First-principles data

Ru2Si, (010)-cut slab, about 8 Å thick, with Co for the outermost Ru by hybrid DFT (HSE06) → calculated band gap E_g 0.00 eV
Cu3PSe4 [P-43m] by r2SCAN+SOC → calculated band gap E_g 0.00 eV [lab value: Cu3PSe4 (Pmn21): band gap 1.35 eV (optical band gap)]
calcite-type ScBO3 [R-3c] by DD-r2SCANH → calculated band gap E_g 7.77 eV
Be8Ge15N32OsZn8 [P-4] by B3LYP → calculated band gap E_g 2.07 eV
AsBiO3 [R3c] by PBE0 → calculated band gap E_g 4.23 eV
BaO6PaTa [P-31c] by hybrid DFT (HSE06) → calculated band gap E_g 5.32 eV
Mg2S4TeZn3 [I-4m2] by hybrid DFT (HSE06) → calculated band gap E_g 1.89 eV
Cr3RhTe8 [R-3m] by hybrid DFT (HSE06) → calculated band gap E_g 0.00 eV
F9Mn2SnTl3 [P-3m1] by hybrid DFT (HSE06) → calculated band gap E_g 3.26 eV
Lu2MgO6Si [I4/m] by hybrid DFT (HSE06) → calculated band gap E_g 5.63 eV
C6HfSi4Zr [Cm], +1% biaxial strain in the (001) plane by GW (G0W0 from r2SCAN) → calculated band gap E_g 1.00 eV
Cs4F12KZn3 [Im-3m] by DFT (r2SCAN) → calculated band gap E_g 0.00 eV
I4PbV [C2/m] by hybrid DFT (HSE06) → calculated band gap E_g 2.91 eV
Bi2O6PtZn [P2_1/c] by hybrid DFT (HSE06) → calculated band gap E_g 2.41 eV
Li3Te4V [P-43m] by DFT (PBEsol) → calculated band gap E_g 0.84 eV
As2Ni2Sr [I4/mmm], +3% biaxial strain in the (100) plane, other dimensions held by optB88-vdW → calculated band gap E_g 0.00 eV [lab value: unstrained As2Ni2Sr (I4/mmm): band gap 0 eV (a metal, no gap)]